half-Heusler ZrRhSb was studied in r²SCAN, where its square root of the per-axis mean-square displacement (MSD) of Zr at 298 K equals 0.063 Å, its square root of the per-axis mean-square displacement (MSD) of Rh at 298 K equals 0.065 Å and its square root of the per-axis mean-square displacement (MSD) of Sb at 298 K equals 0.064 Å.
Within GGA-PBEsol, WCu₇ in Fm3̄m is found to have a DOS near EF (about ±0.2 eV) of 1.015 states/eV per atom.
Within HSE, C₁₂H₁₂Cl₂N₂O₃ in P1̄ is found to have a calculated electronic band gap of 3.1 eV.
Within r²SCAN, Sr₅Ta₄O₁₅ in P3̄c1 is found to have a volume of 13 Å^3/atom.
EuNiSi₃ in I4mm was studied in r²SCAN, where its DOS near EF (about ±0.2 eV) equals 0.422 states/eV per atom, its spin polarization near EF equals 38.53 % and its largest atomic spin magnetic moment equals 6.383 μB.
Pb₂CdS₃ in C2/m was studied in r2SCAN+rVV10, where its bulk modulus B0 equals 66 GPa.
Within r2SCAN+rVV10, SiP₂Se₆ in R3 is found to have a single-layer thickness (outermost atoms, center to center) of 3.27 Å, a layer strain upon isolation from the bulk of 0.2 %, a stacking period per layer in the parent crystal of 6.59 Å and a min. interlayer contact length of 3.83 Å.
Mn₂Al₃ in P4₁32 (gap: HSE06) was studied in an index that was given by hand (remark: with an index that was given by hand), where its mask ΔBF between two pitches equals 7.1 nm, its film thickness required to reach an optical density of 3 at 193 nm equals 40 nm, its dense-line contrast of the mask equals 93.1 %, its film n at 193 nm equals 1.90 and its imaginary part of the film's refractive index at 193 nm equals 2.64.
YbP₅ in P2₁/m was studied in r²SCAN, where its bulk resistivity times mean free path along the axis where the product is largest equals 107 ×10⁻¹⁶ Ω m².
Within r²SCAN, TiMn₂C in P4/nmm is found to have a free-carrier plasma energy without interband screening of 3.99 eV, a smallest principal Drude plasma energy ħω_p of 0.93 eV, a position of the lowest plasmon resonance of 12.54 eV, an absorptance averaged over the solar spectrum in the opaque limit of 48 %, a visible transmittance T_vis at a film thickness of 10 nm of 24 % and a spectral width of the hyperbolic regime of 0.37 eV.
Within r2SCAN+rVV10 shifted to the HSE06 gap, Cs3NaTe2 in Ibam is found to have a calculated energy difference ΔE (absorption onset minus band gap) of 0.24 eV, an energy at which direct absorption first reaches 10 per micrometre of 3.54 eV, an α_dir(589 nm) of 0.00 per μm and an ideal solar conversion efficiency of a 0.5 micron thick PV cell without phonon-assisted absorption of 5.6 %.
Within r2SCAN+rVV10 with HSE06 band edges, the zirconium vacancy in ZrGeTe₄ in Cmc2₁ (in the growth environment that most promotes this defect) is found to have a formation energy in the +1 charge state with the Fermi level at the valence band maximum of 2.02 eV, a formation energy in the 0 charge state with the Fermi level at the valence band maximum of 1.15 eV, a formation energy in the -1 charge state with the Fermi level at the valence band maximum of 1.95 eV, a formation energy in the -2 charge state with the Fermi level at the valence band maximum of 2.06 eV, a formation energy in the -3 charge state with the Fermi level at the valence band maximum of 3.12 eV and a formation energy in the -4 charge state with the Fermi level at the valence band maximum of 3.98 eV.
Ru4Ga3B2 in P4/mmm was studied in r²SCAN, where its DOS at the Fermi level equals 0.26 per eV per atom.
Within r²SCAN, Heusler Mn₂VGa in Fm3̄m is found to have a volume of 14 Å^3/atom. Experiment gives it a volume of 14.15 Å³/atom (diffraction).
Within r²SCAN, BaCaZr₂O₆ in Imm2 (remark: signs depend on the cell's orientation) is found to have a second-order nonlinear coefficient d33 of -3.12 pm/V, a second-order nonlinear coefficient d31 of 1.28 pm/V and a second-order nonlinear coefficient d32 of 0.92 pm/V.
Within r2SCAN+U, Sr₂MnV₂O₈(OH) in P2₁ is found to have a ΔE_hull of 0.0 meV per atom and a ρ_calc of 4.19 g/cc.